{"formula": "LaAu4Sn12", "sg": "Im-3", "xc": "r2SCAN", "bulk modulus B0 [GPa]": 73}
{"formula": "baddeleyite (zirconia)", "case": "strained +2.25% in shear between [100] and [010]", "xc": "MN15", "calculated VBM–CBM gap [eV]": 7.02, "experiment": "unstrained ZrO2 (P21/c): band gap = 5.5 eV"}
{"formula": "RbKZnF4", "sg": "I4mm", "xc": "r2SCAN + spin-orbit coupling", "spin splitting ΔEVB [meV]": 0.00, "conduction-band spin splitting Δc [meV]": 0.00}
{"formula": "Cu2AuAl", "sg": "Pmmn", "xc": "r2SCAN", "remark": "metallic, and in good metals electrons carry most of the heat", "B/G": 3.14, "longitudinal speed of sound [km/s]": 4.51, "shear wave velocity [km/s]": 2.13, "vm [km/s]": 2.40, "Debye temperature (ΘD) [K]": 299, "minimum lattice contribution to the thermal conductivity [W/(m K)]": 0.86}
{"formula": "SrGaSn", "sg": "P63/mmc", "case": "free carriers (electrons)", "xc": "HSE06 + spin-orbit coupling", "thermopower S with 1e+18 carriers/cm³ at 300 K [μV K⁻¹]": -5, "thermopower S with 1e+19 carriers/cm³ at 300 K [μV K⁻¹]": -5, "thermopower S with 1e+20 carriers/cm³ at 300 K [μV K⁻¹]": -7, "thermopower S with 1e+21 carriers/cm³ at 300 K [μV K⁻¹]": -15}
{"formula": "SrPbTi2O6", "sg": "I4mm", "xc": "r2SCAN", "net magnetic moment μ [μ_B/atom]": 0.00}
{"formula": "Mg2TaMoO6", "sg": "R3", "xc": "r2SCAN+U", "mh (∥ ab) [m0]": 12, "hole effective mass along the c axis [m0]": 28}
{"formula": "Sr2Pd5Sb2", "sg": "P4/mmm", "xc": "r2SCAN", "number of electrons in occupied 4d states per Pd atom": 9.5, "normalized first moment of the occupied Pd 4d projected density of states about EF [eV]": -2.76, "number of electrons in occupied 5s states per Sb atom": 1.6, "normalized first moment of the occupied Sb 5s projected density of states about EF [eV]": -10.05, "number of electrons in occupied 5p states per Sb atom": 3.7, "normalized first moment of the occupied Sb 5p projected density of states about EF [eV]": -3.50}